Simulation summary

Mn3Ti2Si in P63/mmc, #194; r²SCAN; atomic volume: 13 Å³ per atom
alpha-AlAgO2; WC; atomic volume: 11 Å³ per atom [experimental value: AlAgO2 (P63/mmc): volume 11.09 Å³/atom (diffraction)]
PuMgBa2O6 in Fm-3m, #225; r²SCAN; atomic volume: 15 Å³ per atom
Au5Pd2Mg in Pbam, #55; r²SCAN; L*: 81; CIELAB a*: 3; CIELAB b*: 5; chroma C*: 6
BaNiF6 in R-3m, +1% uniaxial strain along [1-100]; optB88-vdW; elastic strain energy: 0.301 meV per atom; uniaxial stress (tension positive): 0.709 GPa
InCd2NaSe3S in Cm, #8; r2SCAN+rVV10; atomic volume: 28 Å³ per atom
V3TiTe8 in R-3m, #166; r2SCAN+rVV10; site-projected magnetic moment of Ti: 0.15 μ_B; site-projected magnetic moment of V: 1.58 μ_B
AuBaF4 in I4/mcm, #140; r²SCAN; largest sphere-integrated spin magnetisation: 0.58 μ_B; energy of the most stable non-altermagnetic spin configuration with respect to the most stable altermagnetic one: -2.7 meV per magnetic atom
WSe2 in P-6m2, #187; r2SCAN + SOC (remark: The undoped crystal's own electrons and holes change the coefficient by 10 μV/K or more up to 10¹⁸ per cm³ at 900 K, and the second set's often at heavier doping and lower temperature too. Those values hang on the gap, and on giving electrons and holes the same relaxation time. r2SCAN usually makes a gap too narrow. HSE06 gives these bands a gap of 1.42 eV); relaxation-time-normalized electrical conductivity of the undoped crystal parallel to the a axis at 600 K: 0.00022 ×10¹⁸ per Ω m s; relaxation-time-normalized electrical conductivity of the undoped crystal parallel to the a axis at 900 K: 0.016 ×10¹⁸ per Ω m s
ZnAu6Pd in I4/mmm, #139; r²SCAN; free-carrier plasma frequency: 7.24 eV; root-mean-square Fermi velocity: 10.2 ×10⁵ m/s; ρλ: 10.2 ×10⁻¹⁶ Ω m²; smallest intraband plasma frequency: 7.07 eV; largest intraband plasma frequency: 7.32 eV; figure of merit ρλ along the optimal transport axis: 10.1 ×10⁻¹⁶ Ω m²
Ta2O5 in Pmma, (211) surface, ending in half a plane of O over half a plane of O, half a plane of O and O, from the bulk band edges; HSE06; surface ionisation energy: 9.5 eV
AgPdHf4 in P4/mmm, #123; r²SCAN; L*: 79; CIELAB a*: -6; CIELAB b*: 3; chroma C*: 7